{"formula": "Ag (Fm-3m, 1200 K): Enthalpy of mixing of the fcc Ag-Pd solid solution with 50 at.% Pd at 1200 K, per mole of alloy atoms, from pure solid Ag and Pd (negative is exothermic)", "source": "experimental", "value [cal/g-atom]": -1300}
{"formula": "Ag (Fm-3m, 1200 K): Enthalpy of mixing of the fcc Ag-Pd solid solution with 10 at.% Pd at 1200 K, per mole of alloy atoms, from pure solid Ag and Pd (negative is exothermic)", "source": "experimental", "value [cal/g-atom]": -725}